First-principles data

VH2 (111)/AgCuS (001) was studied in r2SCAN+rVV10 (remark: this method failed a lab check: work of separation), where its W_sep equals 1.55 J m-2.

WCoP2 [P63/mmc] was studied in DFT (r2SCAN), where its a-axis resistivity at 300 K equals 32 μΩ cm and its electrical resistivity along the c axis at 300 K equals 20 μΩ cm.

Ag5BiPd6 [No. 71] was studied in DFT (r2SCAN), where its number of 6p electrons per bismuth atom in filled states equals 3.1 and its centre of gravity of the occupied Bi 6p states with respect to the Fermi energy equals -4.43 eV.

Ir2NTi6 [No. 12] was studied in DFT (r2SCAN), where its unscreened free-electron (Drude) plasma energy equals 3.19 eV, its minimum Drude plasma frequency over polarization directions equals 3.00 eV, its lowest plasmon energy equals 13.88 eV, its solar absorptance of an opaque sample equals 46 %, its luminous transmittance of a 10 nm thick film equals 26 % and its width of the hyperbolic frequency range equals 0.00 eV.

AgF6TlZn [No. 163] was studied in r2SCAN with spin–orbit coupling, where its valence-band spin splitting equals 0.00 meV, its VB spin-splitting coefficient α equals 0.00 eV Å, its magnitude of the conduction-band spin splitting equals 0.00 meV and its SOC-induced spin-splitting parameter α (conduction band) equals 0.00 eV Å.

Within DFT (r2SCAN), CaN3Ti2 [No. 71] is found to have a heat of formation of -1.7 eV/atom.

HgLi2Te2 [No. 139] was studied in DFT-PBEsol, where its lowest optical-branch frequency at the BZ center (negative for an imaginary mode) equals -38.45 1/cm, its threshold energy for strong absorption (10 per micrometer) equals 2.224 eV, its reflectance R at λ = 589 nm equals 29.88 %, its refractive index at a wavelength of 589 nm equals 3.365, its extinction coefficient κ (λ = 589 nm) equals 0.376 and its refractive index at a wavelength of 193 nm equals 1.244.

Within DFT (r2SCAN), Ag2CuLa3 [No. 123] is found to have an orbital-resolved DOS at EF for La 5d (eV⁻¹ per La atom) of 1.02, an orbital-resolved DOS at EF for La 4f (eV⁻¹ per La atom) of 0.12, an orbital-resolved DOS at EF for Cu 3d (eV⁻¹ per Cu atom) of 0.13 and an orbital-resolved DOS at EF for Ag 4d (eV⁻¹ per Ag atom) of 0.063.

RbNaNi2Ir2AlSi3 [P4mm] was studied in r2SCAN+rVV10, where its elastic shear modulus equals 27 GPa and its Young's modulus equals 68 GPa.

L12 CrPt3 [No. 221] was studied in DFT (r2SCAN), where its lowest optical-branch frequency at the BZ center (negative for an imaginary mode) equals 121.2 1/cm.

C11H13BrO3 [C2] was studied in r2SCAN+rVV10, where its convex hull distance ΔE_hull equals 188 meV/atom, its cohesive energy equals 4.74 eV/atom and its crystallographic density Dx equals 1.66 g/cc.

ordered BCl1.5I1.5 [No. 174] (at p = 1 GPa) was studied in DFT (LDA), where its lowest optical-branch frequency at the BZ center (negative for an imaginary mode) equals 42.25 1/cm.

BaAg5 (0001)/BaF2 (111) was studied in r2SCAN+rVV10 (remark: this method failed a lab check: work of separation), where its W_sep equals 0.454 J m-2.

SSeTeZr [No. 11] (at 600 kelvin) was studied in r2SCAN+rVV10, where its a-axis κph within one 100 nm crystallite equals 1.9 W m-1 K-1, its lattice thermal conductivity κL of an individual 100 nm crystallite along the b axis equals 2.6 W m-1 K-1 and its grain-interior phonon thermal conductivity parallel to c at 100 nm grain size equals 0.49 W m-1 K-1.

Within DFT (r2SCAN), MoTaVW [No. 216] is found to have an interband imaginary permittivity ε″ at 3 eV of 22 and an interband imaginary permittivity ε″ at 5 eV of 15.

MgMnO5P [No. 9] was studied in r2SCAN+U, where its bulk modulus B equals 118 GPa.

The (130) surface plane of B4Ir4La [No. 86] (B termination above B and Ir) was studied in DFT (r2SCAN), where its surface relaxation Δz of the outer B atoms (relative to the slab center, outward positive) equals -0.30 Å.

Within DFT (r2SCAN), Au6GaGe [No. 2] is found to have a Vzz(Ga) of 10.1 ×10²¹ V/m², an asymmetry parameter η of the Ga EFG tensor of 0.69, a magnitude of e²qQ/h at the Ga site of 41.8 MHz, a highest-frequency Ga NQR line of 22.5 MHz, a Vzz(Ge) of 13.0 ×10²¹ V/m² and an asymmetry parameter η of the Ge EFG tensor of 0.55.

S2Sb2Se [No. 166] was studied in r2SCAN with spin–orbit coupling (remark: The undoped crystal's own electrons and holes change the coefficient by 10 μV/K or more up to 10¹⁸ per cm³ at 600 K and up to 10¹⁹ at 900 K, and the second set's often at heavier doping and lower temperature too. Those values, of which some even have their sign reversed, hang on the gap, and on giving electrons and holes the same relaxation time. r2SCAN usually makes a gap too narrow. HSE06 gives these bands a gap of 0.76 eV), where its undoped a-axis Seebeck coefficient at 300 K equals -538 μV/K, its undoped a-axis Seebeck coefficient at 600 K equals -231 μV/K, its undoped a-axis Seebeck coefficient at 900 K equals -140 μV/K, its Seebeck tensor component Scc at 300 K without doping equals 909 μV/K, its Seebeck tensor component Scc at 600 K without doping equals 668 μV/K and its Seebeck tensor component Scc at 900 K without doping equals 516 μV/K.

Within r2SCAN+rVV10, AgCsHfSeTe2 [No. 11] is found to have a Vzz(Hf) of -10.5 ×10²¹ V/m², an asymmetry parameter η of the Hf EFG tensor of 0.49, a magnitude of e²qQ/h at the Hf site of 852 MHz, a highest-frequency Hf NQR line of 178 MHz, a Vzz(Se) of -5.00 ×10²¹ V/m² and an asymmetry parameter η of the Se EFG tensor of 0.45.

Within r2SCAN+rVV10, ZrS2 (0001)/Mg2Si (110) is found to have a W_sep of 0.659 J m-2, a minimum interfacial distance of 2.31 Å and an interface dipole of 1.83 eV.

ordered Ba0.8Sr0.2Te [No. 166] was studied in HSE06 with spin–orbit coupling, where its undoped a-axis Seebeck coefficient at 900 K equals -341 μV/K.

Within HSE06+BSE, F6HfSr [No. 148] is found to have a binding energy of the lowest zero-momentum exciton of 3.323 eV, a lowest dipole-allowed exciton energy of 6.696 eV and a refractive index at 589 nm including excitonic effects of 1.444.

Within DFT (r2SCAN), Mg2Rh5AlB2 [P4/mbm] is found to have a reflectance at 450 nm of 46 %, a reflectance at 550 nm of 46 %, a reflectance at 633 nm of 49 % and a reflectance at 650 nm of 49 %.

Within DFT (r2SCAN), AlCr2Se6Tl2 [No. 12] is found to have a density of states at the Fermi level with spin-orbit coupling of 0.28 per eV per atom.

Ce2LiO6Ti [No. 14] was studied in r2SCAN+U, where its convex hull distance ΔE_hull equals 46 meV/atom and its crystallographic density Dx equals 6.05 g/cc.

Br2I2In2Sn [No. 12] was studied in SevenNet-l3i5 (machine-learned potential), where its heat of formation equals -0.7 eV/atom.

Within r2SCAN+rVV10, PdPtSe2O6 [P-1] (-3% uniaxial strain along [001]) is found to have a volume of 15 Å3/atom.

Within DFT (r2SCAN), Ag3Sb deposited on GaN (10-10) is found to have an interface energy E_int of 1.44 J m-2.

MnTi2Zr [No. 71] was studied in DFT (r2SCAN), where its magnitude of e²qQ/h at the Ti site equals 18.6 MHz, its highest-frequency Ti NQR line equals 3.98 MHz, its Vzz(Mn) equals 3.45 ×10²¹ V/m², its asymmetry parameter η of the Mn EFG tensor equals 0.56, its magnitude of e²qQ/h at the Mn site equals 27.5 MHz and its highest-frequency Mn NQR line equals 7.83 MHz.

Pb2Cm2O7 [No. 227] was studied in DFT (r2SCAN), where its convex hull distance ΔE_hull equals 0.0 meV/atom, its cohesive energy equals 5.21 eV/atom, its crystallographic density Dx equals 10.6 g/cc, its total magnetic moment equals 0.00 μB per formula unit and its formation energy E_f calculated with spin–orbit coupling (SOC) equals -2.141 eV/atom.

Within DFT (r2SCAN), AsO4Y [No. 14] is found to have a bulk modulus B of 122 GPa. When AsO4Y (zircon, I41/amd) is measured, the bulk modulus is 142 GPa (powder, 300 K, high-pressure XRD).